* ordered SnS₀.₅Se₀.₅ (Pmc2₁), freestanding sheet, layer count 3: DFT (LDA) cleavage energy 0.45 J m⁻²
* Li₁₅Mg₆Cu₁₅Sb₄ (P3̄m1): r²SCAN, from the optical spectrum intraband plasma frequency 3.25 eV
* CuAgAl2S4 (I-4): HSE03 (remark: doubtful: it includes the strain energy of another functional's geometry) E_mix (ref. CuAlS₂ and AgAlS₂, both I4̄2d) 12.90 meV/atom
* Zn2GeSe4 (I-42m): HSE06@PBE computed VBM–CBM gap 2.31 eV
* YAg₂B₂C (I4/mmm), with the lattice vectors of YNi₂B₂C: DFT-PBEsol ρλ along the c-axis 14.86 10⁻¹⁶ Ω m²
* NaInS₂ (R3̄m): HSE06+D3 computed smallest direct gap 3.13 eV, volumetric mass density 4.23 g/cc, ΔE vs. competing phases -86 meV/atom
* PtAuSn₈ (C222), +1.2% equibiaxial strain in (010): DFT-PBE cell length a 6.714 Å, unit-cell edge length b 11.66 Å, unit-cell edge length c 6.643 Å, volumetric mass density 8.565 g/cc, mean distance to the closest neighbouring atom 2.853 Å, shortest Au nearest-neighbour distance 2.936 Å
* Sr₅Fe₆O₁₈ (R3m): DFT (r2SCAN) E(lowest non-FM order) − E(FM) -39 meV per magnetic atom
* Rb2ThBr6 (P-3m1): r²SCAN+rVV10 volumetric mass density 4.53 g/cc, ΔE vs. competing phases 5 meV/atom, cohesive energy 3.89 eV atom⁻¹
* Ru2PAs (Pmc21), (010) surface, 19.4 Å film: DFT-PBE density of states N(E) averaged over approximately EF ± 0.2 eV 0.533 states/eV per atom
* Ru5Ir3B4 (P-6m2): DFT (r2SCAN) net magnetization 0.00 Bohr magnetons per atom
* CaF₂ (Fm3̄m), +1.5% equibiaxial strain in (001): DFT-PBEsol lowest zone-center optical phonon frequency (negative if imaginary) 237.3 cm⁻¹, average lattice thermal conductivity at room temperature 7.113 W/(m K), κL perpendicular to c at room temperature 7.179 W/(m K), phonon thermal conductivity along the c-axis at room temperature 6.981 W/(m K), average κL at room temperature (isotopically pure) 7.138 W/(m K) [expt.: unstrained CaF2 (Fm-3m): thermal conductivity 10 W/(m K) (295 K); unstrained CaF2 (fluorite, Fm-3m): thermal conductivity 9.71 W/(m K)]
* MgSe (I-43m): hybrid DFT (HSE06) computed smallest direct gap 3.99 eV [expt.: MgSe (zinc blende, F-43m): band gap 4.05 eV (300 K)]
* CoTe₂, (010) thin film, thickness ≈ 9 Å: DFT-PBE WF 4.71 eV
* NaFe₂Pd₆ (C2/m): DFT (r2SCAN) volume 14.9 Å³ per atom
* ordered NBr₀.₅Cl₀.₅ (R3m): r²SCAN+D4 net magnetization 0.00 Bohr magnetons per atom
* TiVC (R3m): DFT-PBE density of states N(E) averaged over approximately EF ± 0.2 eV 0.883 states/eV per atom, average Fermi velocity 2.661 10⁵ m/s
* HfNbW₂Si₄ (Pmm2): DFT-PBEsol volume 15.6 Å³ per atom
* V₃Re₅B₄ (Pm): DFT (r2SCAN) volumetric mass density 14.10 g/cc, ΔE vs. competing phases 29 meV/atom, cohesive energy 6.88 eV atom⁻¹, N(EF) 0.52 per eV per atom
* delta-TiH2 (Fm-3m), at 6 GPa: DFT-PBE lowest zone-center optical phonon frequency (negative if imaginary) 1169 cm⁻¹
* CaEr₂Se₄ (P2/m): hybrid DFT (HSE06) (remark: 4f levels left out) computed VBM–CBM gap 1.87 eV
* Ag₅PS₄Cl₂ (Amm2), under +3.38% shear between [001] and [100]: PBE0@PBE computed minimum direct energy gap 3.633 eV
* La₂Al₃I₁₂Cl₃ (R3): DFT (r2SCAN) volumetric mass density 2.57 g/cc, ΔE vs. competing phases 21 meV/atom, cohesive energy 3.25 eV atom⁻¹
* K6CoSe4 (P63mc): r²SCAN+rVV10 net magnetization 0.00 Bohr magnetons per atom
* hcp Re (P6₃/mmc): vdW-DF-C09 (remark: without LO-TO splitting) highest Γ-point phonon frequency 116 cm⁻¹
* Bi2Te3 (R-3m), sheet, 2 layers: PET-OMat-S+D3(BJ) (machine-learned potential) cleavage energy 0.42 J m⁻²
* double perovskite Sr₂HoRuO₆: DFT (r2SCAN) volumetric mass density 6.57 g/cc, ΔE vs. competing phases -30 meV/atom
* SrIrB (Cmce): DFT (r2SCAN) net magnetization 0.00 Bohr magnetons per atom
* Co₅Ni (P4/mmm): DFT (r2SCAN) ΔHf 0.03 eV atom⁻¹
* rock-salt SrSe: hybrid DFT (HSE06) computed minimum direct energy gap 3.687 eV [expt.: smallest direct gap 4.47 eV (NaCl type, single crystal, 2 K, direct gap at X point)]
* HgCl (P2₁/c): r²SCAN+rVV10 computed smallest direct gap 3.02 eV
* layered rock-salt NaInO₂, with the lattice vectors of CuInO₂: DFT-PBE electron band mass 0.25 m0